Simulation summary

ordered Hf0.5Ti0.5S2 (No. 10) by r2SCAN+rVV10 → energy above hull 18 meV/atom, cohesive energy 5.63 eV/atom, density 4.71 g/cm³, formation energy with spin-orbit coupling -1.642 eV/atom
ordered Sc0.5Ga0.5N (No. 156), at 3 GPa by r²SCAN → electron effective mass 0.22 m_e
Y5S6 (No. 12) by r²SCAN → elastic constant (C11) 142 GPa, elastic constant (C12) 37.7 GPa, elastic constant (C13) 54.4 GPa, elastic constant (C22) 143 GPa, elastic constant (C23) 54.7 GPa, elastic constant (C33) 125 GPa
Co2AgSb4 (No. 166) by PET-OMat-S (machine-learned potential) → volume 20.5 Å³/atom
beryllium carbide (Be2C) (No. 225), C-site B (B_C) by r2SCAN with HSE06 band edges → transition level above valence band (0/-1) 0.05 eV, transition level below conduction band (0/-1) 1.86 eV
WTa5Ti2 (No. 115) by EAM (force field) → lowest optical phonon at the zone centre (negative if imaginary) 74.95 cm⁻¹
CaLa2IrO6 (No. 14) by r2SCAN shifted to the HSE06 gap → refractive index at 589 nm (at 15° from c) 1.39, refractive index at 589 nm (along b) 1.60, refractive index at 589 nm (at 20° from a) 1.82
Fe2AsCl (No. 160) by SCAN (remark: doubtful: it includes the strain energy of another functional's geometry) → formation energy 0.05 eV/atom
Ca2Ir12Si7 (No. 174) by r²SCAN → elastic constant (C11) 346 GPa, elastic constant (C12) 189 GPa, elastic constant (C13) 186 GPa, elastic constant (C33) 318 GPa, elastic constant (C44) 130 GPa
Y5SnBi4 (No. 87) by r2SCAN+rVV10 → field gradient Vzz (Sn) 2.29 ×10²¹ V/m², field gradient's asymmetry (Sn) 0.00, field gradient Vzz (Bi) 1.96 ×10²¹ V/m², field gradient's asymmetry (Bi) 0.06, quadrupole coupling size (Bi) 20.0 MHz, highest NQR line (Bi) 3.34 MHz
V2O5 (P-1), +2% uniaxial strain along [100], other dimensions held by rVV10 (remark: without LO-TO splitting) → highest zone-center phonon 983 cm-1 [experiment: unstrained V2O5 (layered V2O5 (PDF 41-1426), Pmmn): highest zone-centre phonon 996 cm⁻¹ (powder, operando Raman spectroscopy)]
Cu6Fe2SnS8 (P-4m2), +1.5% biaxial strain in the (001) plane by r²SCAN (remark: not the ground state) → calculated band gap 0.00 eV